Computed values

Ca2Pd3Ga5 (Ibam) by DFT-r2SCAN → hull distance 0.0 meV atom⁻¹, cohesive energy per atom 3.78 eV/atom, DOS at the Fermi level 0.38 per eV per atom, γ_band 8.9 mJ/(mol K²), crystal density 6.65 g/cm3
Ca2RuO5 (C2) by PET-OMat, harmonic, at constant volume, on a structure that the potential relaxed and DFT didn't → harmonic heat capacity at 298 K by a learned potential 162.4 J/(mol K)
La2(CN2)3 (C2/c) by r2SCAN, harmonic → r2SCAN first phonon gap ω_top/ω_bottom (no gap = 1) 1.46, r2SCAN zero-point vibrational energy 104.4 meV atom⁻¹, r2SCAN vibrational entropy at 298 K 210 J/(mol K)
Zn4InGaO7 (P63/mmc) by DFT-r2SCAN → bulk modulus K at room temperature 159 GPa, isobaric heat capacity at room temperature 259 J/(mol K), specific heat capacity at room temperature 0.463 kJ/(kg K)
Sc3P (Cmcm) by DFT-r2SCAN → hull distance 0.0 meV atom⁻¹, cohesive energy per atom 4.76 eV/atom, DOS at the Fermi level 0.74 per eV per atom, γ_band 7.00 mJ/(mol K²), crystal density 3.35 g/cm3
CaMnAs2 (Fmm2) by DFT-r2SCAN → hull distance 9 meV atom⁻¹, cohesive energy per atom 3.66 eV/atom, DOS at the Fermi level 0.05 per eV per atom, γ_band 0.44 mJ/(mol K²), crystal density 4.79 g/cm3
La2ScPt7P3 (I-4m2) by DFT-r2SCAN → hull distance 0.0 meV atom⁻¹, cohesive energy per atom 6.01 eV/atom, DOS at the Fermi level 0.34 per eV per atom, γ_band 10.3 mJ/(mol K²), crystal density 12.71 g/cm3, heat of formation with spin-orbit effects included -1.230 eV/atom
B20 MnSi, at a pressure of 15 GPa by PBEsol+DMFT → electronic heat capacity coefficient 8.800 mJ/(mol K²); vs expt.: MnSi (P213) at ambient pressure: Sommerfeld coefficient = 36 mJ/(mol K²)
Co3Sb (Pm-3m) by PBEsol+DMFT → electronic heat capacity coefficient 31.404 mJ/(mol K²)
NaH2AsO4·H2O (P21/m) by r2SCAN+rVV10 → isochoric molar heat capacity at 50 K 31 J/(mol K), isochoric molar heat capacity at 100 K 72 J/(mol K), isochoric molar heat capacity at 200 K 121 J/(mol K), isochoric molar heat capacity at 298 K 153 J/(mol K), isochoric molar heat capacity at 600 K 205 J/(mol K), isochoric molar heat capacity at 1000 K 232 J/(mol K)
InOCl (Pmmn) by r2SCAN+rVV10 → 50 K vibrational entropy 9.0 J/(mol K), 100 K vibrational entropy 26.1 J/(mol K), 200 K vibrational entropy 57.6 J/(mol K), 298 K vibrational entropy 81.3 J/(mol K), 600 K vibrational entropy 129.3 J/(mol K), 1000 K vibrational entropy 166.5 J/(mol K)
TaCrCo (Amm2) by DFT-r2SCAN → hull distance 111 meV atom⁻¹, cohesive energy per atom 5.42 eV/atom, DOS at the Fermi level 0.99 per eV per atom, γ_band 6.99 mJ/(mol K²), crystal density 12.24 g/cm3, heat of formation with spin-orbit effects included -0.032 eV/atom
BiGaO3 (R3c) by DFT-r2SCAN → lowest zone-center optical phonon frequency (negative if imaginary) 84.42 cm⁻¹, average linear thermal expansion coefficient at room temperature 9.150 ppm/K, thermodynamic Grüneisen parameter γ_th at room temperature 1.177, Cp (300 K) 102.25 J/(mol K), S at 298.15 K 115.05 J/(mol K)
YPdF5 (P-1) by DFT-r2SCAN → 50 K vibrational entropy 27.3 J/(mol K), 100 K vibrational entropy 71.4 J/(mol K), 200 K vibrational entropy 145.6 J/(mol K), 298 K vibrational entropy 201.6 J/(mol K), 600 K vibrational entropy 313.6 J/(mol K), 1000 K vibrational entropy 400.4 J/(mol K)
wurtzite AlSb (P63mc) by r2SCAN, harmonic → r2SCAN first phonon gap ω_top/ω_bottom (no gap = 1) 1.88, r2SCAN zero-point vibrational energy 36.8 meV atom⁻¹, r2SCAN vibrational entropy at 298 K 64.6 J/(mol K); vs expt.: Al0.5Sb0.5 (alloy, F-43m): standard entropy = 32.13 J/(mol K) (298 K, handbook value)
BaZnIn3 (I4mm) by DFT-r2SCAN → hull distance 0.0 meV atom⁻¹, cohesive energy per atom 2.62 eV/atom, DOS at the Fermi level 0.37 per eV per atom, γ_band 4.40 mJ/(mol K²), crystal density 6.63 g/cm3
Ca3NiCu3 (C2/m) by DFT-r2SCAN → hull distance 35 meV atom⁻¹, cohesive energy per atom 3.30 eV/atom, DOS at the Fermi level 0.44 per eV per atom, γ_band 7.28 mJ/(mol K²), crystal density 4.16 g/cm3
ScCuSn2 (Cmcm) by DFT-r2SCAN → hull distance 295 meV atom⁻¹, cohesive energy per atom 3.77 eV/atom, DOS at the Fermi level 0.37 per eV per atom, γ_band 3.52 mJ/(mol K²), crystal density 6.69 g/cm3, heat of formation with spin-orbit effects included -0.160 eV/atom
Ba2Sr2As2O (I4/mmm) by r2SCAN+rVV10 → isochoric molar heat capacity at 50 K 80.5 J/(mol K), isochoric molar heat capacity at 100 K 130.2 J/(mol K), isochoric molar heat capacity at 200 K 158.9 J/(mol K), isochoric molar heat capacity at 298 K 166.6 J/(mol K), isochoric molar heat capacity at 600 K 172.2 J/(mol K), isochoric molar heat capacity at 1000 K 173.6 J/(mol K)
Ca2FeCo3Si2P2 (C2) by PBEsol+DMFT → electronic heat capacity coefficient 17.84 mJ/(mol K²)
SrY5Mg6 (Immm) by DFT-r2SCAN → hull distance 34 meV atom⁻¹, cohesive energy per atom 2.79 eV/atom, DOS at the Fermi level 0.85 per eV per atom, γ_band 24.1 mJ/(mol K²), crystal density 3.23 g/cm3
MgAu2Al (P4/mmm) by DFT-r2SCAN → hull distance 57 meV atom⁻¹, cohesive energy per atom 3.51 eV/atom, DOS at the Fermi level 0.25 per eV per atom, γ_band 2.36 mJ/(mol K²), crystal density 11.12 g/cm3, heat of formation with spin-orbit effects included -0.492 eV/atom
W2RhPt6 (C2/m) by DFT-r2SCAN → hull distance 90 meV atom⁻¹, cohesive energy per atom 6.36 eV/atom, DOS at the Fermi level 0.77 per eV per atom, γ_band 16.38 mJ/(mol K²), crystal density 20.05 g/cm3, heat of formation with spin-orbit effects included -0.184 eV/atom
Zr5O2N5 (Cm) by DFT-r2SCAN → hull distance 64 meV atom⁻¹, cohesive energy per atom 7.10 eV/atom, DOS at the Fermi level 0.09 per eV per atom, γ_band 2.5 mJ/(mol K²), crystal density 6.45 g/cm3
Y6PtTe3Se2 (C2/m) by r2SCAN+rVV10 → hull distance 27 meV atom⁻¹, cohesive energy per atom 5.47 eV/atom, DOS at the Fermi level 0.45 per eV per atom, γ_band 12.7 mJ/(mol K²), crystal density 6.57 g/cm3, heat of formation with spin-orbit effects included -1.706 eV/atom
VPtSe4 (C2/m), two-dimensional crystal, 2-layer by PBEsol+DMFT → electronic heat capacity coefficient 33.996 mJ/(mol K²)
tetragonal GeP (I4mm) by DFT-PBEsol → S at 298.15 K 58.30 J/(mol K); vs expt.: GeP (C2/m): standard entropy = 63 J/(mol K) (298.15 K)
Pd4Sb (Cmmm) by DFT-r2SCAN → hull distance 71 meV atom⁻¹, cohesive energy per atom 4.08 eV/atom, DOS at the Fermi level 0.44 per eV per atom, γ_band 5.20 mJ/(mol K²), crystal density 10.42 g/cm3, heat of formation with spin-orbit effects included -0.282 eV/atom
SrPd2GeSi (P4/nmm) by DFT-r2SCAN → hull distance 24 meV atom⁻¹, cohesive energy per atom 4.44 eV/atom, DOS at the Fermi level 0.46 per eV per atom, γ_band 5.40 mJ/(mol K²), crystal density 6.97 g/cm3
VNiPd (Pmmn) by DFT-r2SCAN → hull distance 37 meV atom⁻¹, cohesive energy per atom 4.71 eV/atom, DOS at the Fermi level 0.68 per eV per atom, γ_band 4.83 mJ/(mol K²), crystal density 9.36 g/cm3
CuGe2P3 (Imm2) by DFT-PBEsol → lowest zone-center optical phonon frequency (negative if imaginary) 79.55 cm⁻¹, average linear thermal expansion coefficient at room temperature 5.766 ppm/K, thermodynamic Grüneisen parameter γ_th at room temperature 0.797, Cp (300 K) 132.30 J/(mol K), S at 298.15 K 162.06 J/(mol K); vs expt.: CuGe2P3 (phase not stated): linear thermal expansion coefficient = 8.21 10⁻⁶/K (300 K), heat capacity = 130 J/(mol K) (300 K)
Ti2CoZn (P4/mmm) by DFT-r2SCAN → hull distance 39 meV atom⁻¹, cohesive energy per atom 4.19 eV/atom, DOS at the Fermi level 0.72 per eV per atom, γ_band 6.84 mJ/(mol K²), crystal density 6.36 g/cm3